DFT results

Task: estimate the r²SCAN+rVV10 result for Sn2AgTeSe2 (Cmc21).
Answer: total DOS at the Fermi energy calculated with SOC 0.35 per eV per atom

Task: estimate the DFT-r2SCAN result for In2GaSn3 (C2/m).
Answer: interband part of Im ε(ω) at a photon energy of 0.5 eV 180, interband part of Im ε(ω) at a photon energy of 0.75 eV 74, interband part of Im ε(ω) at a photon energy of 1 eV 52, interband part of Im ε(ω) at a photon energy of 1.25 eV 60, interband part of Im ε(ω) at a photon energy of 1.5 eV 39 and interband part of Im ε(ω) at a photon energy of 2 eV 14

Task: estimate the DFT-r2SCAN result for Sc3YLa (C2/m).
Answer: C11 82.9 GPa, C12 25.6 GPa, C13 24.1 GPa, C22 84.5 GPa, C23 20.6 GPa and C33 80.3 GPa

Q: What does DFT-r2SCAN give for barium hexafluorostannate (R-3)?
A: The average Bader volume per Ba atom is 23.2 Å3, the average Bader volume per Sn atom is 9.2 Å3 and the average Bader volume per F atom is 14.1 Å3.

Task: estimate the PET-OMat-S (machine-learned potential) result for MoNbSi2C4 (P3m1) (ordering with P3m1 symmetry, 30% of pairs unlike).
Answer: bulk elastic modulus 193 GPa

Q: What does r²SCAN+rVV10 give for I-42d SiO2(101) on I41/a SrAu2O4(110)?
A: The minimum atom–atom distance between film and substrate is 1.63 angstrom.

Task: estimate the PET-OMat-S (machine-learned potential) result for Ga2PdY3 (P4/mmm).
Answer: lowest optical phonon frequency at Γ (imaginary shown as negative) 69.84 cm^-1

Task: estimate the r²SCAN+rVV10 result for the (101) surface of In4SbTe3 (I4/mmm).
Answer: surface energy per unit area 0.50 J m-2

Q: What does r²SCAN+rVV10 give for InCuBiSe4 (R-3m)?
A: The heat of formation is -0.45 eV/atom.

Task: estimate the r²SCAN with spin–orbit coupling result for mobile holes (h⁺) in Cd4RbAs3 (R-3m) (remark: The undoped crystal's own electrons and holes change the coefficient by 10 μV/K or more up to 10¹⁹ per cm³ at 300 K, up to 10²⁰ at 600 K and up to 10²⁰ at 900 K, and the second set's often at heavier doping and lower temperature too. Those values, of which some even have their sign reversed, hang on the gap, and on giving electrons and holes the same relaxation time. r2SCAN usually makes a gap too narrow).
Answer: Seebeck coefficient at 600 K and a carrier concentration of 1e+18 cm⁻³ -78 uV/K, Seebeck coefficient at 600 K and a carrier concentration of 1e+19 cm⁻³ -56 uV/K, Seebeck coefficient at 600 K and a carrier concentration of 1e+20 cm⁻³ 112 uV/K and Seebeck coefficient at 600 K and a carrier concentration of 1e+21 cm⁻³ 62 uV/K

Q: What does DFT-HSE06 give for CuCo2Nb3 (P-3m1) (-2% [11-20] uniaxial strain)?
A: The mean density of states in a window of roughly ±0.2 eV centred on EF is 0.573 states/eV per atom, the E_strained − E_unstrained is 4.259 meV atom⁻¹ and the applied uniaxial stress (σ > 0 for tension) is -4.775 GPa.

Q: What does DFT-r2SCAN give for AgSr2F6 (Cmce)?
A: The E_above_hull is 3 meV atom⁻¹, the E_coh is 4.58 eV/atom and the density is 4.67 g cm⁻³.

Q: What does DFT-r2SCAN give for Cu3TlS3 (Pm-3n)?
A: The absorption cross section per particle volume (C_abs/V) for a small sphere immersed in water, 400 to 700 nm is 7.4 μm²/μm³ and the absorption cross section per particle volume (C_abs/V) for a small sphere immersed in water, 700 to 1350 nm is 21 μm²/μm³.

Task: estimate the r²SCAN+rVV10 shifted to the HSE06 gap result for RbSbSe2 (P-1).
Answer: calculated E_onset − Eg 0.16 eV, E_onset (direct absorption, α = 10/μm) 2.63 eV, direct contribution to the absorption coefficient at 589 nm 0.00 per μm and ideal solar cell efficiency η (thickness L = 0.5 μm, direct absorption) 14.5 %

Q: What does DFT (LDA) give for the (001) surface of Mg2Si (Pnma) (4.0 Å film)?
A: The mean density of states in a window of roughly ±0.2 eV centred on EF is 0.176 states/eV per atom.

Experiment gives BaSe (cubic) a band gap of 3.6 eV (70 K, direct).
Q: What does DFT-HSE06 give for BaSe (R3m)?
A: The calculated E_gap is 2.92 eV.

Q: What does r²SCAN+U give for CrGdF6 (R-3)?
A: The effective density of states in the valence band at 300 K is 2.8e+21 per cm³, the energy offset ΔE to the next same-spin valence band is 0.00 eV and the depth of the opposite-spin valence-band top below the VBM is 1.88 eV.

Task: estimate the DFT-r2SCAN result for Zn12CuHf3 (P4/mmm).
Answer: heat of formation -0.18 eV/atom

Task: estimate the DFT-r2SCAN result for the (010) surface of MoDyB4 (Pbam) (outermost layer B, subsurface B and Dy).
Answer: B surface-atom displacement along the outward normal, referenced to the slab center -0.17 angstrom

Q: What does r²SCAN with spin–orbit coupling give for SnInAuS3 (Cmcm) (remark: The undoped crystal's own electrons and holes change the coefficient by 10 μV/K or more up to 10¹⁸ per cm³ at 900 K, and the second set's often at heavier doping and lower temperature too. Those values hang on the gap, and on giving electrons and holes the same relaxation time. r2SCAN usually makes a gap too narrow. HSE06 gives these bands a gap of 1.26 eV)?
A: The undoped conductivity σ along lattice vector a divided by scattering time τ at 600 K is 0.0011 ×10¹⁸ per Ω m s, the undoped conductivity σ along lattice vector a divided by scattering time τ at 900 K is 0.038 ×10¹⁸ per Ω m s, the intrinsic b-axis conductivity normalised by the relaxation time τ at 600 K is 0.0018 ×10¹⁸ per Ω m s, the intrinsic b-axis conductivity normalised by the relaxation time τ at 900 K is 0.057 ×10¹⁸ per Ω m s, the undoped conductivity σ along lattice vector c divided by scattering time τ at 600 K is 0.0011 ×10¹⁸ per Ω m s and the undoped conductivity σ along lattice vector c divided by scattering time τ at 900 K is 0.035 ×10¹⁸ per Ω m s.

Q: What does r²SCAN+rVV10 give for NpBaNa2Cl8 (P2/m)?
A: The effective mass of holes in a direction inclined at 13° to [10−1] is 0.56 m_0 and the effective mass of holes in a direction inclined at 16° to [101] is 4.7 m_0.

Q: What does r²SCAN+U give for MoSrF6 (C2/m)?
A: The me*[010] is 4.1 m_0 and the electron effective mass along the c axis is 4.9 m_0.

Q: What does DFT-r2SCAN give for Pt7IrRh4 (P-3m1)?
A: The heat of formation is 0.01 eV/atom.

Task: estimate the DFT-HSE06 result for mobile holes (h⁺) in DyCsS2 (P63/mmc).
Answer: Seebeck coefficient at 300 K and a carrier concentration of 1e+18 cm⁻³ 622 uV/K, Seebeck coefficient at 300 K and a carrier concentration of 1e+19 cm⁻³ 423 uV/K, Seebeck coefficient at 300 K and a carrier concentration of 1e+20 cm⁻³ 227 uV/K and Seebeck coefficient at 300 K and a carrier concentration of 1e+21 cm⁻³ 65 uV/K

Q: What does r²SCAN+DMFT at 600 K with a fixed double counting, paramagnetic give for Al5Rh3Fe2 (P4/mmm) (double counting: fixed, bands: r2scan, kelvin: 600)?
A: The calculated paramagnetic-phase band gap from dynamical mean-field theory is 0.0 eV, the largest long-lived local moment of the paramagnet along a single axis from dynamical mean-field theory is 0.49 μ_B and the maximum DMFT instantaneous local moment √⟨m_z²⟩ is 1.69 μ_B.

Task: estimate the r²SCAN+rVV10 result for MgSrBaAsP (Cmc21) (600 K).
Answer: lattice thermal conductivity along the a axis 2.1 W/(m·K), lattice contribution to the b-axis thermal conductivity 1.1 W/(m·K) and κL along c 1.3 W/(m·K)

Q: What does r²SCAN with HSE06 band edges give for interstitial H in Hf3SiO8 (I-42m) (in the growth that favours it most)?
A: The formation energy (charge +1, Fermi level at VBM) is -1.75 eV and the formation energy (charge -1, Fermi level at VBM) is 6.63 eV.

Q: What does r²SCAN with HSE06 band edges give for N vacancy in Al2(CN2)3 (R-3c) (remark: further charges may be stable)?
A: The (0/+) level relative to the valence band maximum is 3.19 eV and the (0/+) level's depth below the conduction band minimum is 0.99 eV.

Q: What does r²SCAN+rVV10 give for a film of tetragonal Ti5Si4(100) on monoclinic Y2SiO5(10-1)?
A: The minimum atom–atom distance between film and substrate is 1.98 angstrom and the dipole potential step across the interface is 1.20 eV.

Task: estimate the r²SCAN, with a whole hole result for thionyl fluoride (Pmn21) (element: S, hole: whole).
Answer: energy of the first inflection in the sulfur K-edge XANES in the full core-hole (FCH) approximation 2476.6 eV, S K-edge first-peak energy with a full core hole 2477.2 eV, absorption cross-section at the first S K-edge peak with a full core hole 0.738 Mb and energy of the strongest S K-edge peak (full core hole) 2477.2 eV

Task: estimate the DFT-r2SCAN result for SnBeO3 (R-3c).
Answer: shear modulus G 111 GPa and Young's modulus E 284 GPa

Experimentally, AlGaO3 (alloy, R-3c) has a band gap of 6.45 eV (film, XPS energy-loss onset).
Q: What does DFT-PBEsol give for AlGaO3 (R3c)?
A: The calculated minimum vertical band gap is 3.973 eV.